DFT results

rhombohedral Li$_{12}$Zn$_3$Al$_3$Sn$_2$ (space group R3m), spin-restricted
functional: r2SCAN meta-GGA
atomic volume: 15.8 Å³/atom

cubic Ba$_2$CaMoO$_6$ (space group Fm$\bar{3}$m)
functional: the Bethe-Salpeter equation (on r2SCAN's bands)
lowest singlet exciton binding energy from the Bethe–Salpeter equation: 0.976 eV
energy offset ΔE of the lowest optically bright exciton from the lowest singlet state: 540 meV
total oscillator strength of the lowest bright exciton: 1.20 per nm³
ΔE$_{ST}$: 336.2 meV

B11 TiAu
functional: DFT (PBE)
atomic volume: 17.1 Å³/atom
lab value: TiAu (Pm-3m): volume = 17.23 Å³/atom (diffraction)

NaH2BCO5 (space group P21)
functional: r2SCAN+rVV10
theoretical bandgap: 6.33 eV

Mn4Ir4H (space group P4/mmm)
functional: r2SCAN meta-GGA
net magnetization: 0.00 μ_B/atom

rhombohedral GaSiS (space group R$\bar{3}$m)
functional: r2SCAN+rVV10
volumetric mass density: 3.37 g/cm3
decomposition energy (negative if stable): 27 meV atom⁻¹
cohesive energy E$_c$: 4.13 eV atom⁻¹

monoclinic RaBaFeTeO$_6$ (space group C2/m)
functional: r2SCAN+U
maximum local moment m$_{max}$: 3.40 Bohr magnetons
J$_s$: 0.00 T
energy of the lowest non-ferromagnetic order relative to the ferromagnetic state: -13 meV per magnetic atom

trigonal TlIn$_2$Bi$_2$ (space group P$\bar{3}$m1)
functional: PBEsol with the coupling to phonons
electronic heat capacity coefficient γ$_{el}$: 7.23 mJ/(mol K²)